Calculated properties

α-Al₂O₃, Ca_Al–Ga_Al center | r2SCAN (remark: some electrons of Ca_Al–Ga_Al(-3) may be the host's own; some electrons of Ga_Al(-2) may be the host's own) | binding energy (positive if they attract) (Ca_Al(-1) + Ga_Al(-2) → Ca_Al–Ga_Al(-3)): -0.56 eV
monoclinic ordered GeTe₀.₅Se₀.₅ (Pm), N_Se | HSE06 | transition level above valence band (0/-1): 0.00 eV | transition level below conduction band (0/-1): 0.20 eV
hexagonal Li₂O₂ (P6̄2m) | r2SCAN | computed least direct gap: 3.54 eV [expt.: Li2O2 (P63/mmc): optical gap 3.0 eV (powder, 295 K, UV/Vis diffuse reflectance)]
CaMn3(P2O7)2 (P21/c) | r²SCAN+U | volume: 12 Å³/atom
orthorhombic Li₈P₂Se(015) surface (Immm) | r2SCAN | surface energy: 0.5 J/m2
tetragonal RbK₄Pu₃O₁₂ (I4/m) | r²SCAN+U | energy above hull: 20 meV/atom | density: 5.87 g/cm³
orthorhombic TlF (Cmcm) | PET-MAD-S 1.6 (machine-learned potential) (remark: doubtful: it includes the strain energy of another functional's geometry) | formation energy: -1.9 eV/atom [expt.: TlF (Pbcm): formation enthalpy -324.7 kJ/mol, or -1.683 eV/atom (298 K)]
La3Nb8O24 (C2/m), (001) surface, ending in La3O4 over 8 O and, on the other side, ending in 8 O over 4 Nb | r2SCAN | mean surface energy: 1.18 J/m² | mean tensile surface stress averaged over directions: 2.6 N/m
Zn2V3O8 (P1) | r²SCAN+U | elastic constant (C11): 271 GPa | elastic constant (C12): 95.0 GPa | elastic constant (C13): 110 GPa | elastic constant (C22): 192 GPa | elastic constant (C23): 134 GPa | elastic constant (C33): 225 GPa
rhombohedral ordered CsPbAs₀.₅P₀.₅ (R3m), 1 + 1 superlattice | PET-OMAD-S (machine-learned potential) | elastic constant C44: 14.28 GPa | Poisson's ratio (Hill average): 0.256 | longitudinal speed of sound in a polycrystal: 2.470 km/s | transverse speed of sound in a polycrystal: 1.414 km/s | elastic Debye temperature: 142.5 K
shandite Rh₃Tl₂S₂ | r²SCAN+rVV10 | plasma frequency along a: 2.90 eV | plasma frequency along b: 2.90 eV | plasma frequency along c: 3.18 eV | highest plasma frequency of any direction: 3.18 eV
P2₁/m ZrS₃(001)/Pnma CaMnO₃(100) interface | r²SCAN+rVV10 | work of separation: 0.40 J/m² | shortest distance across: 3.11 Å | interface dipole: -0.32 eV
monoclinic FeNi₄Pd (C2/m) | r2SCAN | shear modulus: 90.9 GPa | Young's modulus: 237 GPa | Poisson ratio: 0.31 | density: 9.52 g/cm³ | hydrostatic bulk modulus: 204 GPa | universal anisotropy index: 0.94
orthorhombic BaCu₂Ge (Pmmn) | r2SCAN | resistivity times mean free path along worst axis: 75.1 ×10⁻¹⁶ Ω m²
Ag(001) coating on rhombohedral perovskite-structured LaAlO₃(101̄4) | r²SCAN+rVV10 | spacing: 2.14 Å
Ba2Ag2SeSF2 (P4mm) | r²SCAN shifted to the HSE06 gap | refractive index at long wavelengths: 2.24 | electronic permittivity: 5.01 | refractive index at 589 nm: 2.38 | birefringence at long wavelengths: 0.038 | birefringence at 589 nm: 0.080 | onset of direct absorption at 1 per μm: 2.41 eV
hexagonal K₄Na₂PBi (P6̄m2) | r2SCAN | lowest optical phonon at the zone centre (negative if imaginary): 48.04 cm⁻¹
Ca4Ta6O19 (I23), electrons | r²SCAN+SOC | Seebeck coefficient at 300 K (doping 1e+18 per cm³): -442 μV/K | Seebeck coefficient at 300 K (doping 1e+19 per cm³): -249 μV/K | Seebeck coefficient at 300 K (doping 1e+20 per cm³): -90 μV/K | Seebeck coefficient at 300 K (doping 1e+21 per cm³): -23 μV/K
orthorhombic TiNbRh₆In₄ (Cmmm) | PBEsol | lowest optical phonon at the zone centre (negative if imaginary): 54.41 cm⁻¹
Y3UN4 (I4/mmm) | r2SCAN | magnetic moment: 0.2 μB/atom
monoclinic Zr₂BeAs (P2₁/m) | r2SCAN | electrons per atom (filled shells, Zr 4d): 3.1 | band centre from the Fermi level (filled shells, Zr 4d): -1.86 eV | electrons per atom (filled shells, As 4s): 1.3 | band centre from the Fermi level (filled shells, As 4s): -12.24 eV | electrons per atom (filled shells, As 4p): 3.5 | band centre from the Fermi level (filled shells, As 4p): -4.37 eV
NpBe2Si2 (P4/nmm) | r2SCAN | electrons per atom (filled shells, Np 6d): 2.6 | band centre from the Fermi level (filled shells, Np 6d): -3.97 eV | electrons per atom (filled shells, Np 5f): 4.2 | band centre from the Fermi level (filled shells, Np 5f): -1.14 eV | electrons per atom (filled shells, Si 3p): 2.5 | band centre from the Fermi level (filled shells, Si 3p): -4.05 eV
rhombohedral Pa₆UN₁₂ (R3̄) | r2SCAN | formation energy: -2.0 eV/atom
orthorhombic Y₂Ir₂Co (Immm), at 5 GPa | PBEsol | lattice constant a: 4.055 Å | lattice constant b: 5.421 Å | lattice constant c: 8.247 Å | density: 11.38 g/cm³ | mean distance to the nearest neighbour: 2.606 Å | shortest distance from Y to its first shell of neighbours: 2.829 Å
Sn2Ge7Si (Imm2) | HSE06 | formation energy: 0.1 eV/atom
trigonal ordered Mg₀.₅Zn₀.₅Se (P3m1), F_Se, site 1b at 1/3 2/3 0.13 | r²SCAN+rVV10 with HSE06 band edges | zero phonon line (hole capture at charge -1): 2.34 eV | relaxation energy (hole capture at charge -1): 1.07 eV | mean phonon energy (hole capture at charge -1): 24 meV | lower bound on the Huang Rhys factor (hole capture at charge -1): 44.3 | classical barrier to nonradiative capture (hole capture at charge -1): 0.38 eV | emission peak if radiative (hole capture at charge -1): 1.27 eV
triclinic C₁₄H₁₁ClN₂OS (P1̄) | r²SCAN+rVV10 | electrons per atom (filled shells, N 2p): 3.6 | band centre from the valence band top (filled shells, N 2p): -6.24 eV | electrons per atom (filled shells, S 3p): 4.4 | band centre from the valence band top (filled shells, S 3p): -1.30 eV | electrons per atom (filled shells, Cl 3p): 5.1 | band centre from the valence band top (filled shells, Cl 3p): -3.22 eV
SbCl5 (P63/mmc) | r²SCAN+D3(BJ) | computed band gap: 2.0 eV
orthorhombic ScTaO₄ (Pnc2), W_Ta | r²SCAN with HSE06 band edges (remark: further charges may be stable) | unpaired electrons (charge +1): 0.00 | unpaired electrons (charge 0): 1 | unpaired electrons (charge -1): 2 | unpaired electrons (charge -2): 3
trigonal SrCu₂GeS₄ (P3₂21), V_S⁰ (site 1 of 2), 24-atom cell | DD-r²SCANH | computed widest gap near the Fermi level: 2.155 eV | computed gap between filled and empty levels: 2.155 eV [expt.: undoped SrCu2GeS4 (trigonal): band gap 2.8 eV]
rhombohedral Al₅Bi₂AsSb₂ (R3m) | PBEsol | volume: 29 Å³/atom
zinc-blende CdS (F-43m) | HSE06 | computed band gap: 2.1 eV [expt.: band gap 2.4 eV (sphalerite)]